compound & symmetry & system & experiment & theory & remark & result \\
\hline
rhombohedral Pt$_{2}$Te$_{3}$(0001)/orthorhombic BaGeO$_{3}$(001) interface & - & - & - & r²SCAN+rVV10 & - & shortest film–substrate distance 3.06 Å; interface dipole 0.686 eV \\
BiCa$_{2}$SrN & P4/mmm, no. 123 & $\mathrm{La_{Sr}}$ center, at the allowed chemical potentials that minimize its formation energy & - & r²SCAN+rVV10 with HSE06 band edges & - & formation energy (charge +1, Fermi level at VBM) -0.79 eV; formation energy (charge 0, Fermi level at VBM) 0.04 eV \\
AgFr$_{2}$Cl$_{6}$ & Fm$\bar{3}$m, no. 225 & - & - & PET-MAD-S 1.6 (machine-learned potential) & - & lowest zone-center optical phonon frequency (negative if imaginary) 54.79 1/cm \\
Pt$_{4}$CaP$_{6}$ & C2/c, no. 15 & - & - & r2SCAN meta-GGA & - & CBM effective mass 0.36 m_e \\
Mn$_{3}$Sc$_{2}$HfGe$_{3}$ & Amm2, no. 38 & - & - & HSE06 hybrid DFT & - & density of electronic states g(E) within roughly 0.4 eV on either side of the Fermi level 0.327 states/eV per atom; spin polarisation near the Fermi level -62.77 %; largest local spin magnetic moment μ$_{spin}$ 4.100 μ_B; excess enthalpy over a mechanical mixture of P$\bar{6}$2m ScMnGe and P$\bar{6}$2m HfMnGe 2.857 meV per atom \\
AlHg$_{2}$AgSe$_{4}$ & I$\bar{4}$2m, no. 121 & - & - & HSE06 hybrid DFT & doubtful: it includes the strain energy of another functional's geometry & formation energy -0.54 eV atom⁻¹ \\
Al$_{3}$Li$_{4}$Ge$_{3}$O$_{12}$Cl sodalite & - & - & - & r2SCAN meta-GGA & signs depend on the cell's orientation & d$_{14}$ 5.1 pC/N \\
CoSi on AlGaSb2(001) & - & - & - & r²SCAN with HSE06 band edges & this method failed a lab check: a barrier's change between two contacts on one III–V crystal; this method failed a lab check: a barrier's change between two nitrides or other such compounds on Si or Ge & electron injection barrier 0.509 eV; hole injection barrier 0.339 eV \\
Au5Zn4Sn & P4/mmm & - & - & r2SCAN meta-GGA & - & hyperbolic bandwidth 0.00 eV; mean imaginary dielectric constant ε₂ due to interband transitions at wavelengths of 800 to 2500 nm 62 \\
SnNi$_{2}$Mg$_{3}$ & Fd$\bar{3}$m, no. 227 & - & - & r2SCAN meta-GGA & - & per-atom electron population of the occupied Ni(3d) states 9.1; normalized first moment of the occupied Ni 3d projected density of states about E$_{F}$ -1.72 eV; per-atom electron population of the occupied Sn(5s) states 1.6; normalized first moment of the occupied Sn 5s projected density of states about E$_{F}$ -8.22 eV; per-atom electron population of the occupied Sn(5p) states 3.6; normalized first moment of the occupied Sn 5p projected density of states about E$_{F}$ -3.75 eV \\
PaGdBa$_{2}$O$_{6}$ & C2/m, no. 12 & - & - & r2SCAN meta-GGA & - & valence band effective density of states N$_{v}$ at 300 K 8.2e+19 cm⁻³; energy separation to the next valence band of the same spin 0.01 eV; absolute energy difference between the majority- and minority-spin VBMs 0.27 eV \\
ZnPd$_{4}$Sr$_{2}$As$_{3}$ & P$\bar{4}$m2, no. 115 & - & - & r2SCAN meta-GGA & - & absorption cross section per particle volume (C$_{abs}$/V) for a small sphere immersed in water, 400 to 700 nm 30 μm²/μm³; absorption cross section per particle volume (C$_{abs}$/V) for a small sphere immersed in water, 700 to 1350 nm 7.6 μm²/μm³ \\
Y$_{6}$CN$_{2}$ & C2/m, no. 12 & $\mathrm{V_{Y}}^{×}$ center, Wyckoff 4i, x = 0.3, y = 0, z = 0.37, yttrium-rich growth & - & r²SCAN+rVV10 & - & formation energy before geometry optimization 3.76 eV; total magnetic moment change ΔM 3 μ_B \\
NaH$_{5}$P$_{2}$O$_{6}$ & Cc, no. 9 & - & - & r2SCAN meta-GGA & - & cell volume per atom 10.2 Å^3/atom \\
L12 LuAl3 & Pm-3m & - & - & r²SCAN with spin–orbit coupling & The undoped crystal's own electrons and holes change the coefficient by 10 μV/K or more up to 10²¹ per cm³ at 300 K, up to 10²¹ at 600 K and up to 10²¹ at 900 K, and the second set's often at heavier doping and lower temperature too. Those values, of which some even have their sign reversed, hang on the overlap, and on giving electrons and holes the same relaxation time. r2SCAN can close a real gap. HSE06 gives these bands no gap & undoped Seebeck coefficient at 300 K 0 μV K⁻¹; undoped Seebeck coefficient at 600 K 0 μV K⁻¹; undoped Seebeck coefficient at 900 K 0 μV K⁻¹ \\
Al2PSb & R3m & at 1 GPa & - & GW (G₀W₀@r²SCAN) & - & calculated band gap 0.96 eV \\
Ti$_{3}$HfSc$_{2}$N$_{6}$ & C2/m, no. 12 & - & - & r2SCAN meta-GGA & - & resistivity–mean free path product along the worst axis 10.9 ×10⁻¹⁶ Ω m² \\
ZnLa$_{2}$RaTe$_{5}$ & I4/mcm, no. 140 & temperature: 900, bands: hse06, carriers: electrons, doping: 19 & - & phonons at Γ and the response to a field (r²SCAN) & - & static dielectric constant ε$_{s}$ (AMSET input) 22.3; effective POP energy 16 meV \\
Ga$_{3}$Sc$_{4}$Si & Pmm2, no. 25 & - & - & r2SCAN meta-GGA & - & resistivity–mean free path product along the worst axis 26.8 ×10⁻¹⁶ Ω m²; degree of transport spin polarisation 15 % \\
GaInZnO$_{4}$ & R3m, no. 160 & - & - & DD-r²SCANH with spin-orbit coupling & - & E$_{g}$^dir − E$_{g}$ (DD-r2SCANH) 0.00 eV \\
VLi$_{3}$S$_{3}$Se & R3m, no. 160 & - & - & GGA-PBEsol & - & CBM effective mass 2.07 m_e \\
WLuO$_{4}$ & P2/c, no. 13 & - & - & r²SCAN+U & - & 44 component of the elastic stiffness tensor in Voigt notation 63.3 GPa; 55 component of the elastic stiffness tensor in Voigt notation 76.7 GPa; 66 component of the elastic stiffness tensor in Voigt notation 89.8 GPa; 15 component of the elastic stiffness tensor in Voigt notation 10.2 GPa; 25 component of the elastic stiffness tensor in Voigt notation 1.4 GPa; 35 component of the elastic stiffness tensor in Voigt notation -14.7 GPa \\
MnCo$_{3}$MgO$_{8}$ & C2, no. 5 & 600 K & - & r²SCAN+U & - & frequency below which phonons contribute 50% of κ$_{L}$ 121 1/cm; frequency below which phonons contribute 90% of κ$_{L}$ 328 1/cm \\
CoAu$_{2}$(CN)$_{8}$·8H$_{2}$O & P$\bar{1}$, no. 2 & - & - & r²SCAN+rVV10 & - & Co magnetic moment 2.60 μ_B \\
MgCrO4 & Cmcm & - & volume 11.78 Å³/atom (diffraction) & r2SCAN meta-GGA & - & cell volume per atom 12.1 Å^3/atom \\
InAlSeS2 & Cmc21 & at 600 K & - & r²SCAN+rVV10 & - & a-axis phonon thermal conductivity κ$_{ph}$ 3.2 W/m-K; κ$_{L}$ along b 0.60 W/m-K; LTC along the c-axis 2.9 W/m-K \\
AlGaMgTe$_{2}$Se$_{2}$ & P1, no. 1 & - & - & r²SCAN+rVV10 and r²SCAN & signs depend on the cell's orientation & d$_{31}$ 1.1 pC/N; d$_{32}$ -1.2 pC/N; d$_{33}$ 0.0 pC/N; d$_{34}$ -2.2 pC/N; d$_{35}$ -0.8 pC/N; d$_{36}$ 6.8 pC/N \\
NiPt$_{2}$Co & P2/m, no. 10 & - & - & SevenNet-l3i5 (machine-learned potential) & - & lowest zone-center optical phonon frequency (negative if imaginary) 28.08 1/cm \\
AlB2-type ZrB2 & P6/mmm & - & bulk modulus 215 GPa (AlB2 type) & BEEF-vdW & - & bulk elastic modulus 240 GPa \\
Sn$_{2}$Zn$_{2}$SrBa & P$\bar{3}$m1, no. 164 & (10$\bar{1}$2) surface plane, Sn termination above Zn & - & r2SCAN meta-GGA & - & out-of-plane displacement of outer tin atoms (positive away from the slab centre) -0.07 Å \\
SrBaSeF$_{2}$ & P4mm, no. 99 & - & - & r²SCAN+rVV10 & - & energy above the hull (EAH) 124 meV per atom; atomisation energy per atom 5.13 eV atom⁻¹; mass per unit volume 4.35 g/cc \\
PtRbCs & P6$_{3}$/mmc, no. 194 & (10$\bar{1}$3) surface plane & - & r²SCAN+rVV10 & perhaps lowered by a distortion & E$_{surf}$ 0.38 J/m² \\